DFT results

Crystal & Symmetry & Case & Functional & Remark & Result & observed \\
\hline
ScNiSr$_{3}$O$_{6}$ & C2/c & - & r2SCAN+U & - & mean linear thermal expansion (1000 K) 13.5 ppm/K & - \\
Pt$_{6}$CrV & P4/mmm & (001) biaxial strain, ε = -0.75% & r²SCAN & - & volume 15 Å³/atom & - \\
Sc3ZrCu4 & P4/mmm & - & r²SCAN & - & wavelength (dip in reflectance) 460 nm; reflectance (dip in reflectance) 31 % & - \\
V$_{2}$TiO$_{6}$ & Cm & T = 600 K & r2SCAN+U & - & lattice thermal conductivity (a) 3.5 W/(m K); lattice thermal conductivity (b) 5.4 W/(m K); lattice thermal conductivity (c) 4.9 W/(m K) & - \\
BaB2O4 & R-3c & - & r²SCAN & - & volume 14 Å³/atom & volume 14.01 Å³/atom (298 K, diffraction) \\
CdAlMo$_{8}$Ge$_{2}$C$_{4}$ & Imm2 & - & r²SCAN & - & density 8.415 g/cm³; mean distance to the nearest neighbour 2.275 Å; lattice constant a 3.087 Å; lattice constant b 26.26 Å; lattice constant c 5.356 Å; mean distance from Al to its 12 nearest neighbours 2.989 Å & - \\
AgLaSb$_{2}$ & P4/nmm & - & r²SCAN & - & volume 27 Å³/atom & - \\
Ru$_{4}$MnV$_{5}$ & P4/mmm & - & r²SCAN & - & wavelength (dip in reflectance) 520 nm; reflectance (dip in reflectance) 57 % & - \\
LaYO$_{3}$ (lanthanum yttrium oxide) & Imma & (010) facet, top layer half a plane of LaO, then O, from the bulk band edges & r²SCAN & - & surface electron affinity -0.7 eV & - \\
Rb2ScInO4 & P-3m1 & - & r²SCAN & - & field gradient Vzz (Rb) -16.0 ×10²¹ V/m²; field gradient's asymmetry (Rb) 0.00; quadrupole coupling size (Rb) 51.8 MHz; highest NQR line (Rb) 25.9 MHz; field gradient Vzz (Sc) 3.81 ×10²¹ V/m²; field gradient's asymmetry (Sc) 0.00 & - \\
Tl$_{2}$CsF$_{7}$ & Cmmm & - & HSE06 & - & theoretical band gap 3.9 eV & - \\
FrRb2SbTe4 & I-42m & - & DSH & - & theoretical band gap 2.1 eV & - \\
C16H12N2O & P21 & - & r2SCAN+rVV10 & - & mean Bader basin volume (C) 9.6 Å³; mean Bader basin volume (H) 6.3 Å³; mean Bader basin volume (O) 18.1 Å³; mean Bader basin volume (N) 12.2 Å³ & - \\
Ga2Al2BSb5 & R3m & - & PET-OMAD-S (machine-learned potential) & - & volume 27 Å³/atom & - \\
CoMg$_{3}$Sc$_{4}$ & P4/mmm & - & r2SCAN with spin–orbit coupling & - & orbital moments (spins along c, Co) 0.043 μB; orbital moments (spins along a, Co) 0.045 μB & - \\
Sn$_{2}$MgP$_{2}$ & R$\bar{3}$m & - & HSE06 & - & formation energy -0.2 eV/atom & - \\
α-tetragonal boron & - & - & r²SCAN & - & formation energy 0.1 eV/atom & B (amorphous): formation enthalpy 0.9 kcal/mol, or 0.039 eV/atom (298.15 K, relative to beta crystalline boron) \\
GaInN$_{2}$ & R$\bar{3}$m & (10$\bar{1}$0) biaxial strain, ε = +1.6% & HSE06 & - & theoretical band gap 1.6 eV & In0.5Ga0.5N (alloy, wurtzite, P63mc): band gap 1.75 eV (film, 295 K, optical absorption) \\
Sr3In & P4/mmm & - & r²SCAN & - & site moments (In) -0.04 μB & - \\
KCeTiO4 & P4/nmm & - & r2SCAN+U & - & site moments (Ce) 0.93 μB & - \\
rhombohedral calcium uranate & - & mobile electrons & HSE06 with spin–orbit coupling & The electrons are so heavy that they may hop rather than move in bands, which the calculation assumes & Seebeck coefficient at 600 K (doping 1e+18 per cm³) -858 μV/K; Seebeck coefficient at 600 K (doping 1e+19 per cm³) -660 μV/K; Seebeck coefficient at 600 K (doping 1e+20 per cm³) -461 μV/K; Seebeck coefficient at 600 K (doping 1e+21 per cm³) -262 μV/K & - \\
VCa$_{2}$SrCl$_{8}$ & P2/m & - & r2SCAN+U+rVV10 & - & hole mass (along c) 23 m_e & - \\
BiAu$_{6}$Ag & P4/mmm & - & HSE06 & - & theoretical band gap with spin-orbit coupling 0.00 eV & - \\
HgMgAg$_{2}$Cl$_{6}$ & R3 & - & r2SCAN shifted to the HSE06 gap & - & theoretical onset above band gap 0.50 eV; onset of direct absorption at 10 per μm 3.58 eV; direct absorption at 589 nm 0.00 per μm; efficiency of an ideal solar cell 0.5 μm thick by direct absorption 3.5 % & - \\
BaCuMnSe3 & P21/m & - & r²SCAN & - & magnetisation 0.32 T; spin polarisation at Fermi level 91 % & - \\
Cu$_{2}$PbSr$_{3}$O$_{6}$ & P$\bar{1}$ & ordered, space group P$\bar{1}$, 39% unlike pairs & r²SCAN & - & volume 15 Å³/atom & - \\
AlGeTe & R-3m & (0001) surface & the study of adsorption in HSE06 (starting from r2SCAN+rVV10's structures) & at this coverage & adsorption energy of H by HSE06 1.42 eV & - \\
Ca2Y3S6 & C2/m & neutral Ca vacancy, 33-atom cell & SG4 & - & density of states within about 0.4 eV of the Fermi level 0.162 states/eV per atom & - \\
Ru$_{3}$W & P6$_{3}$/mmc & - & r²SCAN & - & bulk modulus 335 GPa & - \\
ZrTe (10$\bar{1}$1) (P$\bar{6}$m2)/MgF$_{2}$ (100) (P4$_{2}$/mnm) junction, lattice match 4 & - & - & r2SCAN+rVV10 & - & shortest distance across 2.23 Å; interface dipole -0.292 eV & - \\
GaHf$_{2}$C & R3m & - & PET-OMat-S (machine-learned potential) & - & formation energy -0.8 eV/atom & - \\
Ti$_{4}$Y$_{3}$LaO$_{12}$ & Pm & - & r2SCAN+U & - & bulk over shear modulus 2.59; longitudinal sound speed 7.12 km/s; transverse sound speed 3.60 km/s; mean sound speed 4.03 km/s; Debye temperature 526 K; minimum lattice thermal conductivity 1.5 W/(m K) & - \\